Calculated properties

cubic ZrOS, (110) face, top layer S, then ZrOS by r2SCAN meta-GGA -> perpendicular relaxation of the outermost sulfur atoms away from the slab's central plane 0.04 Å
hexagonal TaCuS2 [P6_3mc] by HSE06 hybrid DFT -> calculated E_gap 0.26 eV
CsKHg2Sb2 [P-3m1] by r²SCAN+rVV10 -> Im ε_inter at ħω = 0.5 eV 11, Im ε_inter at ħω = 0.75 eV 9.3, Im ε_inter at ħω = 1 eV 8.1, Im ε_inter at ħω = 1.25 eV 6.3, Im ε_inter at ħω = 1.5 eV 5.5, Im ε_inter at ħω = 2 eV 9.5
hexagonal Zn2MgSc [P6_3/mmc] by r2SCAN meta-GGA -> CIE L* 77, a* -3, color parameter b* 6, C* 7
monoclinic CrAg2O5 [C2/c] by HSE06 hybrid DFT -> calculated E_gap 0.80 eV
rhombohedral Al3Rh4Hf [R-3m] by r2SCAN meta-GGA -> mean Bader charge on hafnium atoms 1.72 e, mean Bader charge on rhodium atoms -1.86 e, mean Bader charge on aluminum atoms 1.90 e
pyrochlore Ir2Bi2O7, +0.75% biaxial strain in the (111) plane by WC -> N(E) within ~0.4 eV of EF 0.342 states/eV per atom, strain-induced change in total energy 1.318 meV atom⁻¹, average of the two in-plane principal stresses (tension taken as positive) 2.505 GPa
monoclinic SnHfO4 [P2_1/m] by HSE06+BSE -> lowest direct exciton binding energy 0.896 eV, index of refraction n at a wavelength of 589 nm accounting for electron-hole attraction 1.837
C12H24MgO2 [P-1], electrons by r²SCAN with spin–orbit coupling -> S at carrier concentration 1e+18 cm⁻³ and T = 300 K -664 μV K⁻¹, S at carrier concentration 1e+19 cm⁻³ and T = 300 K -466 μV K⁻¹, S at carrier concentration 1e+20 cm⁻³ and T = 300 K -272 μV K⁻¹, S at carrier concentration 1e+21 cm⁻³ and T = 300 K -96 μV K⁻¹
tetragonal Pd5YS [P4/mmm] by MACE-MPA-0 (machine-learned potential) -> modulus of rigidity (Hill average) 37.52 GPa, VRH Young's modulus 101.7 GPa, elastic modulus C11 156.2 GPa, elastic modulus C12 106.8 GPa, elastic modulus C13 86.19 GPa, elastic modulus C33 186.0 GPa
monoclinic ZrO2 [P2_1/c], Al(Zr)–C(O) pair by PBE0 (remark: the host may rearrange around C_O(+4)) -> pair binding energy (energy released on pairing) for Al(Zr)^1- + C(O)^4+ -> (Al(Zr)–C(O))^3+ 3.20 eV
monoclinic LaSeO3F [P2_1/m] by r²SCAN shifted to the HSE06 gap -> long-wavelength refractive index 1.68, optical permittivity ε_opt 2.81, index of refraction n for 589 nm light 1.70, long-wavelength birefringence 0.162, birefringence at a wavelength of 589 nm 0.174, Abbe number 43
magnetite (Fe3O4) [Fd-3m], at 20 GPa by r2SCAN meta-GGA -> average volume per atom 9.9 Å³/atom; vs experimental value: Fe3O4 (Fd-3m) at ambient pressure: volume = 10.53 Å³/atom (10 K, diffraction)
BaAu2ZnGa [I-4m2] by TM -> average volume per atom 22.3 Å³/atom
tetragonal In3ZnPd4 [P4/mmm] by r2SCAN meta-GGA -> optical dielectric constant (real part, 633 nm) -6.1, imaginary part of the dielectric function at 633 nm 4.0
Pt4SeS5Te2 [P1] by HSE06+D3(BJ) -> N(E) within ~0.4 eV of EF 0.119 states/eV per atom
rhombohedral TaAlBa2S6 [R-3m] by r²SCAN shifted to the HSE06 gap -> calculated absorption onset energy minus bandgap 0.61 eV, photon energy at which the direct absorption coefficient reaches 10 μm⁻¹ 2.13 eV, direct optical absorption coefficient α at λ = 589 nm 8.6 per μm, ideal PCE at 0.5 μm absorber thickness (direct transitions only) 16.2 %
LaPt6Ga4 [P-6m2], Hg substituting for Ga (9-fold site), 1 in 12 by MS-PBEl -> N(E) within ~0.4 eV of EF 0.407 states/eV per atom
tetragonal Al6HfLi [P4/mmm] by r2SCAN meta-GGA -> Ead of F using r²SCAN -1.942 eV
Sr8Sb4OF2 [I4/mmm] by r²SCAN with spin–orbit coupling -> undoped Seebeck coefficient at 600 K -188 μV K⁻¹, undoped Seebeck coefficient at 900 K -137 μV K⁻¹
trigonal AgAsF6 [P-31c] by r2SCAN meta-GGA -> shear modulus 5.4 GPa, modulus of elasticity in tension 14.5 GPa, Poisson's ratio 0.35, calculated density 4.38 g/cm3, K 16.2 GPa, A^U 8.3
Ba2ZnAs2(010) (Ibam) with a RhTe(10-10) (P6_3/mmc) overlayer by r²SCAN+rVV10 -> smallest cross-interface atomic separation 3.31 Å, dipole potential step across the interface 2.06 eV
tetragonal Rh2La2AsPO2 [P4mm] by r2SCAN meta-GGA -> average volume per atom 17.9 Å³/atom
trigonal AgRbTeCl6 [P312] by r²SCAN+rVV10 shifted to the HSE06 gap -> long-wavelength refractive index 1.92, optical permittivity ε_opt 3.67, index of refraction n for 589 nm light 2.00, long-wavelength birefringence 0.047, birefringence at a wavelength of 589 nm 0.064, Abbe number 15